DFT results

Crystal; Space group; System; observed; Theory; Remark; Result
monoclinic C8H6Br2O4; P21/c; -; -; r2SCAN+rVV10; -; E_form -0.26 eV atom⁻¹
rhombohedral As3 La8 Pt1 Te4; R-3m; -; -; r2SCAN+rVV10; -; Te 5p partial density of states at the Fermi level per eV per Te atom 0.050
tetragonal Au1 Zn8; I4/mmm; -; -; r2SCAN; -; density of states at the Fermi energy including spin-orbit interaction 0.30 per eV per atom
triclinic C16H11Cl7CoN3; P-1; -; -; r2SCAN+rVV10; -; "1s orbital population per H atom (occupied states) 0.7; DOS-weighted average of E − E_VBM over occupied H 1s states -6.17 eV; 3p orbital population per Cl atom (occupied states) 5.3; DOS-weighted average of E − E_VBM over occupied Cl 3p states -2.20 eV"
TiMn2 Laves phase; -; (10-11) surface plane, Ti-terminated, with 2 Mn beneath; -; r2SCAN; -; work function 3.93 eV
zinc-blende GaAs; F-43m; Ta on Ga's site, in the growth that favours it most; -; r2SCAN with HSE06 band edges; -; "formation energy in the +2 charge state with the Fermi level at the valence band maximum 1.93 eV; formation energy in the +1 charge state with the Fermi level at the valence band maximum 2.10 eV; formation energy in the 0 charge state with the Fermi level at the valence band maximum 2.63 eV; formation energy in the -1 charge state with the Fermi level at the valence band maximum 4.41 eV"
monoclinic Ca1 O6 Sr2 W1; P21/c; interstitial hydrogen (H_i); -; r2SCAN with HSE06 band edges; further charges may be stable; "ZPL for capture of a valence-band hole (initial charge state 0) 3.79 eV; lattice relaxation energy for hole capture by the 0 charge state 0.99 eV; avg. phonon energy (h⁺ capture at q = 0) 78 meV; lower limit of the Huang-Rhys parameter for hole capture at q = 0 12.7; classical hole capture barrier (q = 0) 1.97 eV; PL band maximum ħω_max for radiative capture of a VBM hole in charge state 0 2.80 eV"
In0.6875Ga0.3125As0.625P0.375/InP heterojunction (substrate: InP(001)); -; -; -; HSE06+SOC; -; "conduction band discontinuity ΔEc (positive if higher in the second layer) 0.238 eV; valence band discontinuity ΔEv (positive if higher in the first layer) 0.309 eV; computed band gap Eg of the first layer 0.836 eV; computed band gap Eg of the second layer 1.384 eV"
Al(100) covered by A15 W(100); -; -; -; r2SCAN+rVV10; -; "separation work 4.48 J/m^2; closest atomic contact across the interface 2.46 angstrom; work function of the film minus that of the substrate 0.0818 eV"
hexagonal Cu1 K1 Se1; P-6m2; -; Cu1 K1 Se1 (P63/mmc): volume 24.06 Å³/atom (diffraction); SevenNet-l3i5 (machine-learned potential); -; volume 25.2 Å³ per atom
cubic Co28 Ni1; I-43m; -; -; r2SCAN; -; "equilibrium crystal shape (ECS) elongation 1; flatness of the equilibrium crystal habit 1; weighted surface energy γ̄ (Wulff shape) 2.49 J/m^2; formation energy at a particle size of 5 nm 0.252 eV atom⁻¹; particle sphericity from the Wulff construction 0.98"
Ge-doped TiC(111)/4H-SiC(000-1) interface (Ge on Si site); -; 3.05×10¹⁴ cm⁻²; -; r2SCAN; "an idealized interface; this method failed its lab check on Si and Ge"; "substitutional site energy on the Si site in the interior of 4H-SiC, relative to the main interface site -0.03 eV; energy change on moving the impurity from the main interface site to a substitutional Si site in the sixth atomic plane of 4H-SiC -0.03 eV; substitutional site energy on the Si site in the fourth atomic layer of 4H-SiC, relative to the main interface site 0.00 eV; energy change on moving the impurity from the main interface site to a substitutional Si site in the second atomic plane of 4H-SiC 0.11 eV"
orthorhombic Al1 Rh5 Ti2; Pbam; -; -; r2SCAN; -; "imaginary part of the interband dielectric function at 3 eV 34; imaginary part of the interband dielectric function at 5 eV 8.6"
orthorhombic F4 Fe1 Mg1; Cmmm; (010) surface plane, F-terminated, with MgFeF2 beneath; -; r2SCAN+U; -; outward displacement of the outermost F atoms relative to the slab centre -0.07 angstrom
tetragonal Al6 Bi1 Sb1 Te4; P4/mmm; superlattice with 1/1 periodicity; -; SCAN; doubtful: it includes the strain energy of another functional's geometry; E_form -0.12 eV atom⁻¹
orthorhombic B1 Mn1 W1; Pmma; -; -; r2SCAN; -; volume 10.6 Å³ per atom
polar orthorhombic ZrO2(100) covered by 4H SiC(11-20); -; -; -; r2SCAN+rVV10; -; "separation work 3.84 J/m^2; closest atomic contact across the interface 1.67 angstrom; interfacial dipole shift 0.84 eV"
monoclinic Pd2 Pt4 V1; C2/m; -; -; r2SCAN+SOC; -; "magnetic anisotropy energy density 1.30 MJ/m³; magnetic anisotropy ΔE 0.84 meV per magnetic atom; magnetization due to electron spin 0.11 T"
C5Ge2Si3; R3m; -; -; MS1; doubtful: it includes the strain energy of another functional's geometry; E_form 0.62 eV atom⁻¹
monoclinic Se6 Sn2 Te1; C2/m; nitrogen dopant on a selenium site (N_Se), Wyckoff 4i, x = 0.17, y = 0, z = 0.09, growth conditions giving the defect its lowest formation energy; -; r2SCAN+rVV10 with HSE06 band edges; -; formation energy in the -1 charge state with the Fermi level at the valence band maximum 3.61 eV
SiAs; R-3m; -; -; rVV10; -; maximum phonon frequency at Γ (simulation cell) 503.4 1/cm
orthorhombic Ca1 Ni1; Cmcm; -; -; r2SCAN; -; volume 21.8 Å³ per atom
tetragonal Ag1 Ga1 O4 Zn2; I-42m; interstitial hydrogen (H_i); -; HSE06; -; "(+1/0) donor level above the valence band 1.62 eV; (+1/0) donor level below the conduction band 0.03 eV"
rhombohedral In1 Sc1 Se2; R-3m; -; -; r2SCAN; -; volume 25.6 Å³ per atom
P213 CoSi(110) on I4/mmm Ba2ZnN2(110); -; -; -; r2SCAN+rVV10; this method failed a lab check: work of separation; separation work 1.69 J/m^2
monoclinic C6H4Cl2CuN2S; P21/m; -; -; r2SCAN+rVV10; -; "mean Cu on-site force constant 141 N/m; mean C on-site force constant 784 N/m; mean N on-site force constant 499 N/m; mean H on-site force constant 231 N/m; mean S on-site force constant 395 N/m; mean Cl on-site force constant 67 N/m"
tetragonal Al6 Ta1 V1; P4/mmm; -; -; PBEsol; -; volume 15.0 Å³ per atom
monoclinic Ca2 Rh2 Sb1; C2/c; -; -; r2SCAN; -; stiffness coefficient c46 6.4 GPa
type-I clathrate Si; Pm-3n; (110) surface, ending in half a plane of Si over Si and 2 Si; Si (Fd-3m): surface energy 1.81 J/m² (single crystal, (110) face, double cantilever beam); r2SCAN; -; surface energy σ 1.29 J/m^2
orthorhombic Co6 Hf1 Sc5; Cmmm; -; -; r2SCAN; -; local magnetic moment on Hf -0.32 μ_B
monoclinic Cd2 Ga2 Se5; P21; -; -; derived from G0W0@HSE06; -; one-shot GW bandgap correction ΔEg on top of HSE06 0.49 eV
hexagonal In1 Ni2 Sn1; P63/mmc; -; -; HSE06; -; electronic density of states near the Fermi level (within about 0.2 eV) 0.252 states/eV per atom